Simulation summary

BFeNb in P-62m / the RPA on the volume (on r2SCAN's orbitals) / volume by the RPA: 11.06 Å³ per atom; vs expt.: volume 11.22 Å³/atom (diffraction)